Computed values

Eu2ZnSb2 (space group Pmmn) | r²SCAN | B_0 40 GPa [observed: Eu2ZnSb2 (P63/mmc): bulk modulus 42 GPa (polycrystal, ultrasonic pulse echo)]
AsTl (space group P2₁/c, #14) | r2SCAN+rVV10 | modulus of rigidity 5 GPa | modulus of elasticity in tension 14 GPa